Calculated properties

Formula & Space group & System & experiment & Theory & Remark & Result \\
\hline
Cd6S5Se & P-4m2, #115 & - & - & HSE06 & - & calculated maximum gap around the Fermi energy 1.942 eV; calculated HOMO-LUMO gap 1.942 eV \\
RbTe & Pbam, #55 & - & - & DD-PBE0 & - & calculated maximum gap around the Fermi energy 1.946 eV; calculated HOMO-LUMO gap 1.946 eV \\
Cr2PbK2O8 & R-3m, #166 & neutral vacant O site (site 2 of 2), 26-site supercell & - & DD-r²SCANH & doubtful & calculated maximum gap around the Fermi energy 2.418 eV \\
NaAlSe2 & C2/m & - & - & HSE06 & - & calculated maximum gap around the Fermi energy 3.634 eV; calculated HOMO-LUMO gap 3.634 eV \\
HfO2 & Pca21, #29 & Pb on the Hf site, x_Pb = 12.5% & undoped HfO2 (phase not stated): band gap 5.65 eV (300 K) & DD-r²SCANH & - & calculated maximum gap around the Fermi energy 4.544 eV; calculated HOMO-LUMO gap 4.544 eV \\
chalcopyrite GaAgSe2 & - & - & band gap 1.7 eV (optical absorption edge) & HSE06 & - & calculated maximum gap around the Fermi energy 1.419 eV; calculated HOMO-LUMO gap 1.419 eV \\
Zn4SSeTe2 & R3m, #160 & Sb on the Zn site (next to 3 S and 1 Te), 1 of 16 replaced & - & LDA & doubtful: the moment doesn't fit the electron count, so bands are partly filled on this k-mesh & calculated maximum gap around the Fermi energy 0.344 eV; calculated HOMO-LUMO gap 0.000 eV \\
K2P2O5F2 & C2/c, #15 & neutral Cu interstitial, 44-site supercell & - & HSE06 & - & calculated maximum gap around the Fermi energy 4.119 eV; calculated HOMO-LUMO gap 0.000 eV \\
Al4Ga3P3Sb4 & Cm, #8 & neutral vacant Sb site (site 1 of 4), 42-site supercell & - & TASK & - & calculated maximum gap around the Fermi energy 0.783 eV; calculated HOMO-LUMO gap 0.000 eV \\
SnMnLi2Se4 & I-4, #82 & - & SnMnLi2Se4 (orthorhombic): band gap 2.03 eV & PBEsol & - & calculated maximum gap around the Fermi energy 1.086 eV; calculated HOMO-LUMO gap 1.086 eV \\